Computed values

Formula; Symmetry; Case; Functional; Remark; Minimum direct gap from r²SCAN-based G₀W₀ [eV]; Direct QP gap minus fundamental QP gap (G_0W_0 from r2SCAN) [eV]; experimental value
NaCu2VSe4; P1; start: r²SCAN; G₀W₀@r2SCAN; -; 1.56; 0.00; -
K3Au(N3)2; P-3m1; start: r²SCAN; G₀W₀@r2SCAN; -; 4.65; 0.12; -
r-BN; -; -; G₀W₀@r2SCAN; -; 6.99; 0.57; BN (hexagonal (h-BN), P63/mmc): smallest direct gap 6.45 eV (film, doped, 300 K, photocurrent excitation spectroscopy)
B2GeO6Sr; R-3, No. 148; -; G₀W₀@r2SCAN; -; 8.09; 0.32; -
CaGeS2; P21/m, No. 11; start: r²SCAN; G₀W₀@r2SCAN; -; 1.96; 0.00; -
Li2Cd3SiSb4; I-42m; start: r²SCAN; G₀W₀@r2SCAN; -; 0.78; 0.00; -
Ga3AlSe4; P3m1; start: r²SCAN; G₀W₀@r2SCAN; -; 2.24; 0.05; -
LaTm3S6; P21/m; -; G₀W₀@r2SCAN; 4f levels left out; 2.31; 0.00; -